r²SCAN+rVV10 predicts that delafossite CuYO₂ [R-3m] has a formation energy of -2.61 eV per atom.
DFT (r2SCAN) predicts that Na2Ni2Si2O7 [Ama2] has a largest spin moment on one atom of 1.700 μB.
DFT (PBEsol) gives a (010) slab of Al₂Ti (about 12 Å thick, with Si for the outermost Al) a mean distance to the nearest neighbour of 2.715 Å, a height between the outermost atoms of 10.01 Å and a distance from a replaced site to the nearest atom of the rest of the film of 2.785 Å.
PBEsol+DMFT at 600 K with a fixed double counting predicts that antiperovskite Mn3InN [Pm-3m] (double counting: fixed, kelvin: 600) has a magnetic ions' share of the states at the poorer edge of the gap by DMFT, taken as 0 if there is no gap or a wide band sets it of 0.0 %.
DFT (r2SCAN) gives Os₂VScB₂ [P-62m] a formation energy of -0.69 eV per atom.
GW (G0W0 from r²SCAN) gives SrNa₄P₂ [R-3m] (start: r²SCAN) a computed band gap of 1.96 eV.
hybrid DFT (HSE06) gives Pd₂Se₃S [P2₁] a computed least direct gap of 1.37 eV.
In experiments on KSc(SO4)2 (C2/m), the density is 2.49 g/cm³ (monoclinic, KFe(SO4)2 type, directly measured density). DFT (r2SCAN) predicts that KSc(SO4)2 [C2/m] has a density of 2.58 g/cm³, an energy above competing phases of -22 meV/atom and a cohesive energy of 5.00 eV/atom.
Measurements on unstrained ZnSe (wurtzite, P63mc) find a band gap of 2.8 eV (300 K, direct). GW (G0W0 from PBE) predicts that ZnSe [F-43m] (on the lattice of ZnS) has a computed smallest direct gap of 3.158 eV.
PET-MAD-S 1.6 (machine-learned potential) predicts that GaAlN₂ [P-4m2] has a mean lattice thermal conductivity at 300 K of 110.3 W/(m K), a lattice thermal conductivity across the c axis at 300 K of 128.3 W/(m K), a lattice thermal conductivity along the c axis at 300 K of 74.27 W/(m K) and a mean lattice thermal conductivity at 300 K with a single isotope of each element of 119.6 W/(m K).
DFT (PBEsol) predicts that MgNiB [Pnma] has a density of 4.53 g/cm³ and a states at Fermi level of 0.34 per eV per atom.
r²SCAN+rVV10 predicts that Be₂LiNaN₂ [Aea2] has a bulk modulus of 70 GPa.
Experimentally, Bi2Te2S (R-3m) has a band gap of 0.22 eV (polycrystal, from the Seebeck coefficient against temperature). HSE06@PBE gives Bi2Te2S [R3m] a computed band gap of 0.97 eV.
r²SCAN+U predicts that CsVMoCl6 [P3m1] has a largest atomic moment of 2.52 μB and a magnetisation of 0.24 T.
Experimentally, BaB2O4 (β, R3c) has a density of 3.85 g/cm³ (single crystal). DFT (r2SCAN) gives BaB₂O₄ [P2₁2₁2₁] a density of 3.85 g/cm³, an energy above competing phases of 22 meV/atom and a cohesive energy of 6.55 eV/atom.
DFT (r2SCAN) gives TiLuO₃ [P6₃/mmc] a density of 7.31 g/cm³, an energy above competing phases of 62 meV/atom, a cohesive energy of 6.96 eV/atom and a states at Fermi level of 0.50 per eV per atom.